Calculated properties

1. InLaSr in Pnma, No. 62: r²SCAN imaginary part of the interband dielectric function at 3 eV 9.2, imaginary part of the interband dielectric function at 5 eV 5.6
2. kotulskite (palladium monotelluride), (11-20) slab, 6.2 Å thick: HSE06 calculated band gap 0.0 eV; vs lab value: bulk PdTe (P63/mmc): band gap 0 eV (a metal, no gap)